CaIrSi3 (space group I4mm); PBEsol; density 6.134 g/cm³; mean distance to the nearest neighbour 2.497 Å; lattice constant a 4.171 Å; lattice constant c 9.849 Å; mean distance from the Ca site to its 17 nearest neighbours 3.222 Å [measured: a = 4.196 Å (298 K, powder X-ray diffraction)]
CdMnOF2 (space group Cc); r²SCAN+U; density 5.36 g/cm³; energy above competing phases 53 meV/atom
LiMg2Ir3 (space group P-62m); r²SCAN; density 12.21 g/cm³; cohesive energy 4.67 eV/atom; states at Fermi level 0.63 per eV per atom
TaW6Ge (space group I4/mcm); r²SCAN; density 17.44 g/cm³; energy above competing phases 291 meV/atom; cohesive energy 7.25 eV/atom; states at Fermi level 0.47 per eV per atom
Na3FeO2 (space group Fmmm); r²SCAN; density 2.49 g/cm³; energy above competing phases 88 meV/atom; cohesive energy 3.50 eV/atom
Pt2In (space group P63/mmc); PBE; density 16.09 g/cm³; energy above competing phases 91 meV/atom; cohesive energy 4.79 eV/atom; states at Fermi level 0.26 per eV per atom
LiBiSe2 (space group R-3m); PBEsol; density 6.630 g/cm³; mean distance to the nearest neighbour 2.829 Å; lattice constant a 4.080 Å; lattice constant c 19.49 Å; mean distance from the Li site to its 6 nearest neighbours 2.796 Å
cubic LaCoO3; r²SCAN; density 7.50 g/cm³; cohesive energy 5.95 eV/atom [measured: LaCoO3 (R-3c): density 7280 kg/m³ (298 K, theoretical density from lattice constants)]
KCu3Se2 (space group P-3m1); r²SCAN; density 4.22 g/cm³; cohesive energy 3.44 eV/atom
Ca2TiO4 (space group Fd-3m); r²SCAN; density 3.40 g/cm³; energy above competing phases 88 meV/atom; cohesive energy 6.19 eV/atom
Mn5Ge3O12 (space group R3); r²SCAN+rVV10; density 5.56 g/cm³; energy above competing phases 11 meV/atom; cohesive energy 5.18 eV/atom
Ru2BeSi (space group Fm-3m); r²SCAN; density 8.63 g/cm³; energy above competing phases -17 meV/atom; cohesive energy 5.83 eV/atom; states at Fermi level 0.63 per eV per atom
Cd2SeS (space group Cm); PBEsol; density 5.265 g/cm³; mean distance to the nearest neighbour 2.557 Å; lattice constant a 15.56 Å; lattice constant b 4.219 Å; lattice constant c 7.304 Å; β of the conventional cell 117.9 °
CaWAs2 (space group P63/mmc); r²SCAN; density 7.70 g/cm³; energy above competing phases 79 meV/atom; cohesive energy 4.55 eV/atom
K2PdH4F8 (space group P-1); r²SCAN+rVV10; density 2.87 g/cm³; energy above competing phases 36 meV/atom; cohesive energy 3.55 eV/atom
HCl (space group P63/m); r²SCAN+rVV10; density 1.61 g/cm³; energy above competing phases 18 meV/atom; cohesive energy 2.44 eV/atom [measured: HCl (β, Fm-3m): density 1.47 g/cm³ (107 K)]